DFT results

r²SCAN+rVV10 gives BP2H5 (P1) a nearest neighbours (B–H) of 1.21 Å and a nearest neighbours (P–H) of 1.41 Å.
r²SCAN+D3(BJ) predicts that a (110)-oriented Bi1 Mg8 surface (I4/mmm) (13.7 Å thick film) has a density of states within about 0.2 eV of the Fermi level of 0.462 states/eV per atom.
r²SCAN+rVV10 with HSE06 band edges gives a CdBr$_{2}$ (0001) (P6$_{3}$mc) [4H polytype]/CsS (101) (Immm) stack, fit 2 a valence offset (film less substrate) of -3.57 eV and a conduction offset (film less substrate) of -2.38 eV.
r²SCAN+rVV10 predicts that Sb-121 Moessbauer spectrometry of Cd4 Cs1 Sb3 (P4/mmm) has a mean isomer shift against InSb of -0.10 mm/s.
r²SCAN+SOC gives Mo1 Se4 Zr1 (C2/m) a magnetic moment of 0.34 μB/atom.
r²SCAN+rVV10 predicts that the (001) surface of RbHoP2O7 (P21/c) has a surface energy of 0.60 J/m2.
OFR2 predicts that neutral antisite aluminum on the scandium sublattice in Ag3 Al2 Sc1 (P6$_{3}$/mmc) (vs. pure elements, 36 atoms/cell) (remark: doubtful: it includes the strain energy of another functional's geometry) has a formation energy of 1.82 eV.
r²SCAN predicts that ReO3-type calcium zirconium hexafluoride has a bulk modulus of 61 GPa. Experimentally, it has a bulk modulus of 37 GPa (300 K).
r²SCAN predicts that Ag3GeF7 (Cm) (remark: signs depend on the cell's orientation) has a piezoelectric stress coefficient (e11) of -0.45 C/m², a piezoelectric stress coefficient (e12) of 0.08 C/m², a piezoelectric stress coefficient (e13) of 0.28 C/m², a piezoelectric stress coefficient (e15) of -0.14 C/m², a piezoelectric stress coefficient (e24) of 0.83 C/m² and a piezoelectric stress coefficient (e26) of -0.36 C/m².
r²SCAN gives ordered Ba$_{0.5}$Sr$_{0.5}$B$_{6}$ (Fm$\bar{3}$m) an electrons per atom (filled shells, Ba 5p) of 5.9, a band centre from the Fermi level (filled shells, Ba 5p) of -12.29 eV, an electrons per atom (filled shells, B 2p) of 2.5 and a band centre from the Fermi level (filled shells, B 2p) of -4.17 eV.
r²SCAN+rVV10 predicts that C$_{11}$H$_{8}$ClN$_{3}$O (P$\bar{1}$) has an energy above hull of 284 meV/atom, a cohesive energy of 5.17 eV/atom and a density of 1.62 g/cm³.
HISS gives MgLu3O (Pm-3m) (+3% biaxial strain in the (111) plane) a lowest optical phonon at the zone centre (negative if imaginary) of 96.98 cm⁻¹.
r²SCAN+rVV10 gives SrHfS$_{3}$ (strontium hafnium sulfide) (C2/m) an electrons per atom (filled shells, Hf 5d) of 2.6, an electrons per atom (filled shells, S 3p) of 4.9 and a band centre from the valence band top (filled shells, S 3p) of -2.07 eV.
r²SCAN gives Ag8 Se6 Si1 (Pmn2$_{1}$) a nearest neighbours (Si–Se) of 2.28 Å and a nearest neighbours (Ag–Se) of 2.57 Å.
HSE06 gives C$_{14}$H$_{17}$ClO$_{3}$S (P2$_{1}$) a theoretical band gap of 4.89 eV.
r²SCAN shifted to the HSE06 gap predicts that H8 Mg2 Mn1 Sr1 (P$\bar{3}$m1) has a refractive index at long wavelengths of 1.97, an electronic permittivity of 3.89, a refractive index at 589 nm of 2.05, a birefringence at long wavelengths of 0.051, a birefringence at 589 nm of 0.084 and an onset of direct absorption at 1 per μm of 2.95 eV.
r²SCAN+rVV10 gives Mg1 Te4 Y2 (C2/m) an energy above hull of 14 meV/atom, a cohesive energy of 4.41 eV/atom, a density of 5.28 g/cm³ and a formation energy with spin-orbit coupling of -1.474 eV/atom.
HSE06 predicts that Te4 Zr3 (C2/m) has a theoretical band gap of 0.00 eV.
r²SCAN+rVV10 and r²SCAN gives SiSeS (Ima2) a mean longitudinal polar phonon of 60 meV.
r²SCAN gives Au1 Ca1 Cu1 Sn2 (Cm) a density of states within about 0.4 eV of the Fermi level of 0.359 states/eV per atom and an energy relative to the P2/c order of -2.527 meV/atom.
r²SCAN predicts that TiV4Fe5 (P4/mmm) has a bulk modulus of 116 GPa.
a Pourbaix diagram (r²SCAN, with tabulated energies of ions and oxides) gives MoAlB MAB phase (pH: 7) a driving force to decompose in water at pH 7 and 1.23 V of 6.98 eV per atom and a share of its atoms other than O and H that dissolve or leave as gas at pH 7 and 1.23 V of 67 %.
HSE06 gives N1 Te3 Y3 (P2$_{1}$/c) a theoretical band gap of 1.79 eV.
r²SCAN+rVV10 predicts that Ga1 Nb2 Te4 (C2/m) has an absorption of a small sphere in water (400 to 700 nm) of 9.1 μm²/μm³ and an absorption of a small sphere in water (700 to 1350 nm) of 5.7 μm²/μm³.
r²SCAN+rVV10 predicts that Ac1 H1 I1 (R$\bar{3}$m) has a states at Fermi level with spin-orbit coupling of 0.14 per eV per atom.
r²SCAN gives Cs1 O2 Sb1 (C2/c) a highest phonon frequency of 654 cm-1, a highest longitudinal phonon frequency at gamma of 654 cm-1, a mean phonon frequency of 244 cm-1, a Debye temperature of the mean phonon frequency of 469 K, a widest phonon gap of 60 cm-1 and a zero point energy of 45.5 meV/atom.
r²SCAN+rVV10 gives Ba2 Bi2 Ca1 (P$\bar{3}$m1) a bulk modulus of 28 GPa.
r²SCAN predicts that Hf1 N1 Ti2 Zn1 (P4/mmm) has a unscreened plasma energy of free electrons of 3.15 eV, a lowest plasmon of 15.47 eV, a sunlight absorbed by an opaque piece of 48 %, a daylight through a 10 nm film of 21 %, a width of hyperbolic range of 0.00 eV and a mean interband ε2 from 800 to 2500 nm of 22.
r²SCAN predicts that C-type thulium sesquioxide has a rms displacement along one axis at 0 K (Tm) of 0.028 Å and a rms displacement along one axis at 0 K (O) of 0.052 Å.
r²SCAN+U predicts that Cu1 O12 Pu3 Rb2 (P$\bar{1}$) has a formation energy of -2.17 eV/atom.
r²SCAN predicts that Zr2Ta2CuC3 (P63/mmc) has a magnetic moment of 0.00 μB/atom.
r²SCAN predicts that Au6 Hf1 Pd5 (Immm) has a formation energy of -0.32 eV/atom.